DFT results

HSE06 gives substitutional S on the As site (S_{As}) in orthorhombic SiAs2 (Wyck. 4h, x/a = 0.05, y/b = 0.89, z/c = 0.5) (remark: further charges may be stable) a (+/−) CTL above the VBM of 1.44 eV and a (+/−) CTL below the CBM of 0.06 eV.

r2SCAN+U+rVV10 gives CsCrSnCl6 in P312 a convex hull distance ΔE_hull of 82 meV/atom, a D_calc of 2.85 g/cc and an E_form (SOC) of -1.486 eV per atom.

r2SCAN predicts that NdAuIn in P-62m has a resistivity at room temperature with current parallel to a of 76 μΩ-cm and a c-axis resistivity at room temperature of 24 μΩ-cm.

HSE06 gives Ti3Pd4 in I4/mmm an enthalpy of formation of -0.68 eV per atom.

r2SCAN with HSE06 band edges predicts that Te on the F site (Te_{F}) in Sr2TeF2 in I4/mmm has a number of unpaired electrons in the +1 charge state of 0.00, a number of unpaired electrons in the 0 charge state of 1 and a number of unpaired electrons in the -1 charge state of 0.00.

PBEsol+DMFT at 600 K, paramagnetic gives VS in Pmmn a max. local √⟨m_z²⟩ (DMFT) of 3.02 Bohr magnetons, a largest long-time local moment (z component, paramagnetic DMFT) of 2.88 Bohr magnetons and an Eg (DMFT, paramagnetic) of 0.6 eV.

r2SCAN predicts that CuSc5S8 in F-43m (remark: signs depend on the cell's orientation) has an electro-optical coefficient r41 of -2.50 pm/V.

r2SCAN gives Li2Ba2US5 in C2/m (at 600 kelvin) a cubic-to-harmonic force ratio in percent at classical thermal displacements of 28, a percentage of the inverse lifetime of heat-carrying phonons due to four-phonon collisions of 11 and a wave-like tunneling share of κL in percent of 12.

r2SCAN+rVV10 predicts that the fcc Au (100)/monoclinic NdS2 (100) interface (remark: this method failed a lab check: work of separation) has a work of interfacial separation of 1.10 J/m^2.

r2SCAN+rVV10 predicts that KInBr4 in Pnna has an elastic stiffness constant C11 of 27.2 GPa, an elastic stiffness constant C12 of 10.1 GPa, an elastic stiffness constant C13 of 9.0 GPa, an elastic stiffness constant C22 of 20.3 GPa, an elastic stiffness constant C23 of 7.8 GPa and an elastic stiffness constant C33 of 24.1 GPa.

r2SCAN+SOC gives In2Bi in P6_3/mmc an enthalpy of formation of 0.03 eV per atom.

r2SCAN predicts that CaZrV2O8 in I-4m2 has a mean Ca on-site force constant of 163 N/m, a mean Zr on-site force constant of 256 N/m, a mean V on-site force constant of 802 N/m and a mean O on-site force constant of 247 N/m.

Experiment gives GdVO4 (I41/amd) a bulk modulus of 114.6 GPa (powder, ultrasonic measurements). Experiment gives GdVO4 (zircon, I41/amd) a density of 5.48 g/cm³ (single crystal). r2SCAN predicts that GdVO4 in P4/nbm has a modulus of rigidity of 63.0 GPa, a Young's modulus (Y) of 166 GPa, a Poisson ratio of 0.31, a D_calc of 6.24 g/cc, a modulus of hydrostatic compression of 147 GPa and a universal anisotropy index A^U of 0.12.

r2SCAN predicts that Zr4RhAl in I422 has a real permittivity ε′ at 633 nm of -6.0 and an imaginary part of the dielectric constant at a wavelength of 633 nm of 17.

HSE06 predicts that the H–vacancy complex (H_{i}–V_{C}) in 3C-SiC (remark: the atom fills the vacancy) has a binding energy Eb (positive means attraction) for V_{C}[2+] + H_{i}[+] → (V_{C}-H_{i})[3+] of 0.80 eV.

r2SCAN gives Y2Rh5Zn2Sb in P4/mbm a bare plasma frequency ωpl of 3.31 eV, an rms Fermi velocity ⟨v_F²⟩^(1/2) of 3.97 ×10⁵ m/s, an electrical resistivity times electron MFP of 19.6 ×10⁻¹⁶ Ω m², a smallest principal plasma frequency of 2.39 eV, a largest principal plasma frequency of 4.62 eV and a ρλ product along the best axis of 11.2 ×10⁻¹⁶ Ω m².

HSE06 predicts that Rb2MgSnS4 in I-42m has a calculated bandgap energy of 3.60 eV.

r2SCAN+rVV10 gives KGdGeS4 in P2_1 a convex hull distance ΔE_hull of 0.0 meV/atom, a cohesive energy (E_coh) of 4.54 eV per atom and a D_calc of 3.76 g/cc.

r2SCAN+U predicts that PbCd2CoF8 in P2/m has a volume of 13.4 Å^3/atom.

HSE06 gives holes trapped by the film itself in amorphous SiO2 (mean over sites) (remark: this method failed its lab check; a learned potential made the glass; HSE06 spreads holes too much in silica) a defect U_eff, charge state +1 of 1.02 eV.

r2SCAN+rVV10 predicts that GeTaF7 in P2_1 has a D_calc of 5.47 g/cc.

In experiments on CaCO3 (R-3c), the C33 is 85.57 GPa (calcite, single crystal, 300 K), the C44 is 32.7 GPa (calcite, single crystal, 298 K) and the C66 is 43.7 GPa (calcite, single crystal). HSE06 predicts that calcite CaCO3 has a single-crystal elastic constant C33 of 87.9 GPa, a single-crystal elastic constant C44 of 34.7 GPa and a single-crystal elastic constant C66 of 46.9 GPa.

r2SCAN+rVV10 predicts that the CaMoO4 (112)/In (101) interface (remark: this method failed a lab check: a work of adhesion's change between two substrates) has a work of separation (WoS) of 0.40 J/m^2, a work of adhesion (limited to the metal's work of cohesion) of 0.40 J/m^2 and a wetting angle of 103 degrees.

r2SCAN gives MgK2ZnH5F in I4mm a volume of 12.3 Å^3/atom.